- triclinic Cl7Tl3U [P1, #1]: r2SCAN+U shifted to the HSE06 gap refractive index at long wavelengths 1.88, electronic permittivity 3.53, refractive index at 589 nm 1.93, birefringence at long wavelengths 0.037, birefringence at 589 nm 0.044, Abbe number 24
- K2CePd3S6 [Fmmm]: r2SCAN+rVV10 shifted to the HSE06 gap refractive index at long wavelengths 2.70, electronic permittivity 7.30, refractive index at 589 nm 3.58, birefringence at long wavelengths 0.255, birefringence at 589 nm 0.859, onset of direct absorption at 1 per μm 1.84 eV
- orthorhombic BaMnO2Se [Cmcm, #63]: r2SCAN shifted to the HSE06 gap refractive index at long wavelengths 2.32, electronic permittivity 5.36, refractive index at 589 nm 2.55, birefringence at long wavelengths 0.151, birefringence at 589 nm 0.283, onset of direct absorption at 1 per μm 1.39 eV
- Rb3NaAg2Bi2 [Pm]: r2SCAN+rVV10 shifted to the HSE06 gap refractive index at long wavelengths 2.93, electronic permittivity 8.59, refractive index at 589 nm 4.23, birefringence at long wavelengths 0.560, birefringence at 589 nm 1.440, onset of direct absorption at 1 per μm 1.57 eV
- orthorhombic GeSbSe [Pnna, #52]: r2SCAN+rVV10 shifted to the HSE06 gap refractive index at long wavelengths 3.22, electronic permittivity 10.4, refractive index at 589 nm 4.30, birefringence at long wavelengths 0.082, birefringence at 589 nm 0.612, onset of direct absorption at 1 per μm 1.76 eV
- monoclinic BaLi2O7P2 [C2/c, #15]: r2SCAN shifted to the HSE06 gap refractive index at long wavelengths 1.62, electronic permittivity 2.63, refractive index at 589 nm 1.63, birefringence at long wavelengths 0.017, birefringence at 589 nm 0.018, Abbe number 78
- orthorhombic ordered Ga0.2Al0.8Sb [Imm2, #44]: r2SCAN+rVV10 shifted to the HSE06 gap refractive index at long wavelengths 3.23, electronic permittivity 10.4, refractive index at 589 nm 3.87, birefringence at long wavelengths 0.009, birefringence at 589 nm 0.038, onset of direct absorption at 1 per μm 1.90 eV
- Rb2LiUCl6 [Fm-3m]: r2SCAN+U shifted to the HSE06 gap refractive index at long wavelengths 1.71, electronic permittivity 2.93, refractive index at 589 nm 1.76, Abbe number 14, onset of direct absorption at 1 per μm 2.97 eV, calculated onset above band gap 0.04 eV
- Cs4IrO5 [I4]: r2SCAN shifted to the HSE06 gap refractive index at long wavelengths 1.97, electronic permittivity 3.87, refractive index at 589 nm 2.09, birefringence at long wavelengths 0.188, birefringence at 589 nm 0.274, onset of direct absorption at 1 per μm 2.48 eV
- orthorhombic AlAs2Cs2Li [Ibam, #72]: r2SCAN+rVV10 shifted to the HSE06 gap refractive index at long wavelengths 2.57, electronic permittivity 6.60, refractive index at 589 nm 2.87, birefringence at long wavelengths 0.120, birefringence at 589 nm 0.208, onset of direct absorption at 1 per μm 2.35 eV
- K2NiF4-type O4Sr2V: r2SCAN+U shifted to the HSE06 gap refractive index at long wavelengths 2.07, electronic permittivity 4.27, refractive index at 589 nm 2.13, birefringence at long wavelengths 0.107, birefringence at 589 nm 0.119, onset of direct absorption at 1 per μm 4.43 eV [measured: electronic permittivity = 5.93 (tetragonal K2NiF4-type, ceramic, 13 K, infrared reflectivity)]
- monoclinic LuO7Si2Y [C2, #5]: r2SCAN shifted to the HSE06 gap refractive index at long wavelengths 1.72, electronic permittivity 2.96, refractive index at 589 nm 1.74, birefringence at long wavelengths 0.050, birefringence at 589 nm 0.052, Abbe number 66
- triclinic C6H2N2S2 [P-1, #2]: r2SCAN+rVV10 shifted to the HSE06 gap refractive index at long wavelengths 2.01, electronic permittivity 4.05, refractive index at 589 nm 2.14, birefringence at long wavelengths 0.656, birefringence at 589 nm 0.886, Abbe number 7.8
- triclinic C9H9N3O6RbS2V [P-1, #2]: r2SCAN+rVV10 shifted to the HSE06 gap refractive index at long wavelengths 1.99, electronic permittivity 3.98, refractive index at 589 nm 2.16, birefringence at long wavelengths 0.654, birefringence at 589 nm 0.927, onset of direct absorption at 1 per μm 2.74 eV
- NaCr2ThO8 [I-4m2]: r2SCAN+U shifted to the HSE06 gap refractive index at long wavelengths 2.12, electronic permittivity 4.50, refractive index at 589 nm 2.37, birefringence at long wavelengths 0.068, birefringence at 589 nm 0.031, onset of direct absorption at 1 per μm 2.32 eV
- tetragonal Ir5Sb5Ta4 [I-4, #82]: r2SCAN shifted to the HSE06 gap refractive index at long wavelengths 3.83, electronic permittivity 14.7, refractive index at 589 nm 4.66, birefringence at long wavelengths 0.017, birefringence at 589 nm 0.014, onset of direct absorption at 1 per μm 2.17 eV
- rhombohedral Ag3S8TeY3 [R-3m, #166]: r2SCAN shifted to the HSE06 gap refractive index at long wavelengths 2.76, electronic permittivity 7.59, refractive index at 589 nm 3.09, birefringence at long wavelengths 0.210, birefringence at 589 nm 0.364, onset of direct absorption at 1 per μm 2.29 eV
- C16H15N3O5 [P-1]: r2SCAN+rVV10 shifted to the HSE06 gap refractive index at long wavelengths 1.76, electronic permittivity 3.09, refractive index at 589 nm 1.81, birefringence at long wavelengths 0.205, birefringence at 589 nm 0.249, onset of direct absorption at 1 per μm 3.63 eV
- monoclinic O6ScSr2W [P2_1/c, #14]: r2SCAN+U shifted to the HSE06 gap refractive index at long wavelengths 2.27, electronic permittivity 5.16, refractive index at 589 nm 2.29, birefringence at long wavelengths 0.113, birefringence at 589 nm 0.897, onset of direct absorption at 1 per μm 1.51 eV
- monoclinic BCaO4Sc [P2_1/m, #11]: r2SCAN shifted to the HSE06 gap refractive index at long wavelengths 1.86, electronic permittivity 3.45, refractive index at 589 nm 1.88, birefringence at long wavelengths 0.062, birefringence at 589 nm 0.063, Abbe number 50
- Rb2HgNp3O12 [C2/m]: r2SCAN shifted to the HSE06 gap refractive index at long wavelengths 2.05, electronic permittivity 4.18, refractive index at 589 nm 2.13, birefringence at long wavelengths 0.092, birefringence at 589 nm 0.142, onset of direct absorption at 1 per μm 3.32 eV
- orthorhombic AsBaInO [Pmc2_1, #26]: r2SCAN+rVV10 shifted to the HSE06 gap refractive index at long wavelengths 2.49, electronic permittivity 6.20, refractive index at 589 nm 2.86, birefringence at long wavelengths 0.429, birefringence at 589 nm 0.868, onset of direct absorption at 1 per μm 2.00 eV
- rhombohedral HfMg2MnO6 [R3, #146]: r2SCAN+U shifted to the HSE06 gap refractive index at long wavelengths 2.14, electronic permittivity 4.59, refractive index at 589 nm 2.23, birefringence at long wavelengths 0.004, birefringence at 589 nm 0.009, Abbe number 16
- rhombohedral BiRbSe2 [R-3m, #166]: r2SCAN+rVV10 shifted to the HSE06 gap refractive index at long wavelengths 2.93, electronic permittivity 8.58, refractive index at 589 nm 3.49, birefringence at long wavelengths 0.308, birefringence at 589 nm 0.565, onset of direct absorption at 1 per μm 2.26 eV
- Mg2GaNbN4 [Pmn21]: r2SCAN shifted to the HSE06 gap refractive index at long wavelengths 2.29, electronic permittivity 5.24, refractive index at 589 nm 2.37, birefringence at long wavelengths 0.076, birefringence at 589 nm 0.090, Abbe number 23
- orthorhombic O9P2V2 [Pnma, #62]: r2SCAN+U shifted to the HSE06 gap refractive index at long wavelengths 2.00, electronic permittivity 3.99, refractive index at 589 nm 2.14, birefringence at long wavelengths 0.188, birefringence at 589 nm 0.243, onset of direct absorption at 1 per μm 2.59 eV
- Ba2DyWO6 [C2/m]: r2SCAN+U shifted to the HSE06 gap refractive index at long wavelengths 2.18, electronic permittivity 4.77, refractive index at 589 nm 2.29, birefringence at long wavelengths 0.012, birefringence at 589 nm 0.081, onset of direct absorption at 1 per μm 2.60 eV
- monoclinic KP3Si2 [C2/c, #15]: r2SCAN shifted to the HSE06 gap refractive index at long wavelengths 2.74, electronic permittivity 7.51, refractive index at 589 nm 3.03, birefringence at long wavelengths 0.016, birefringence at 589 nm 0.030, onset of direct absorption at 1 per μm 2.49 eV
- orthorhombic CuIP4Se4 [Cmce, #64]: r2SCAN+rVV10 shifted to the HSE06 gap refractive index at long wavelengths 2.58, electronic permittivity 6.67, refractive index at 589 nm 2.82, birefringence at long wavelengths 0.299, birefringence at 589 nm 0.381, onset of direct absorption at 1 per μm 2.67 eV
- triclinic Cl4NbOTe4 [P-1, #2]: r2SCAN+rVV10 shifted to the HSE06 gap refractive index at long wavelengths 2.82, electronic permittivity 7.95, refractive index at 589 nm 3.33, birefringence at long wavelengths 0.428, birefringence at 589 nm 0.716, onset of direct absorption at 1 per μm 1.25 eV
- rhombohedral As2Co2O8Ra [R-3, #148]: r2SCAN+U shifted to the HSE06 gap refractive index at long wavelengths 1.84, electronic permittivity 3.40, refractive index at 589 nm 1.87, birefringence at long wavelengths 0.023, birefringence at 589 nm 0.026, Abbe number 39
- CaPbMnBr6 [P-31c]: r2SCAN+U+rVV10 shifted to the HSE06 gap refractive index at long wavelengths 2.00, electronic permittivity 4.01, refractive index at 589 nm 2.08, birefringence at long wavelengths 0.017, birefringence at 589 nm 0.017, Abbe number 19